Computed values

According to HSE06+D3, triclinic In₂H₂SeS (P-1) ((2,2) superlattice) has a computed bandgap energy of 2.31 eV.

According to HSE06 hybrid DFT, orthorhombic NbMo₂Pt₂Al₄ (C222) (at 4 GPa) has a computed bandgap energy of 0.00 eV.

According to HSE06 hybrid DFT, Ag2HgSiTe4 (I-4) has a computed bandgap energy of 1.12 eV.

At the HSE06 hybrid DFT level, Y3In3HfTe8 (R-3m) shows a computed bandgap energy of 0.00 eV.

At the HSE06 hybrid DFT level, FePaO4 (I41/amd) shows a computed bandgap energy of 3.74 eV.

According to WC, hexagonal NbPdGe (P-6m2) has a computed bandgap energy of 0.00 eV.

According to HSE06 hybrid DFT, tetragonal Ce₂NiBi₄ (P-4m2) has a computed bandgap energy of 0.00 eV.

According to HSE06 hybrid DFT, monoclinic CsRbAuP (P2₁/m) has a computed bandgap energy of 1.32 eV.

At the B1WC level, triclinic KBr₃ (potassium tribromide) (P-1) shows a computed bandgap energy of 2.61 eV.

At the HSE06 hybrid DFT level, rhombohedral PbTcO₃ (R-3c) shows a computed bandgap energy of 2.57 eV.

At the HISS level, monoclinic Pd₂In (C2/m) shows a computed bandgap energy of 0.00 eV.

At the LAK level, Pd3Cd7 (Im-3m) shows a computed bandgap energy of 0.00 eV.

At the QSGW level, tetragonal germanium oxide ([001] axis strained uniaxially by -1%) shows a computed bandgap energy of 5.41 eV. Experiment gives unstrained GeO2 (rutile, P42/mnm) a band gap of 4.68 eV.

According to HSE06 hybrid DFT, monoclinic CsThReN₄ (P2₁/m) has a computed bandgap energy of 3.37 eV.

At the r2SCAN meta-GGA level, tetragonal Pd₉ZnBi₂ (P4/mmm) shows a computed bandgap energy of 0.00 eV.

At the HSEsol level, trigonal Ca₂CdIn(OH)S₄ (P-3m1) shows a computed bandgap energy of 2.84 eV.

At the HSE06 hybrid DFT level, orthorhombic BaTi₃Nb₄O₁₇ (Cmcm) shows a computed bandgap energy of 3.84 eV.

At the HSE06 hybrid DFT level, Cs3In2PuBr9 (C2/m) shows a computed bandgap energy of 0.00 eV.

According to HSE06 hybrid DFT, ReAlGe (I4mm) has a computed bandgap energy of 0.59 eV.

According to rSCAN, LiCa2AlSe4 (I-4) has a computed bandgap energy of 3.34 eV.

At the HSE06 hybrid DFT level, monoclinic Y₄PtTe₂Se (P2/m) shows a computed bandgap energy of 0.00 eV.

According to r2SCAN+rVV10, Rb2Ga2P2S9 (Pmn21) has a computed bandgap energy of 2.91 eV.

At the HSEsol level, monoclinic BiS₂ (bismuth disulfide) (C2/m) shows a computed bandgap energy of 1.60 eV. Experiment gives it a band gap of 1.1 eV (monoclinic high-pressure phase, powder, UV-Vis-NIR spectroscopy).

According to HSE06 hybrid DFT, rhombohedral Al₇Se₁₀ (R32) has a computed bandgap energy of 3.05 eV.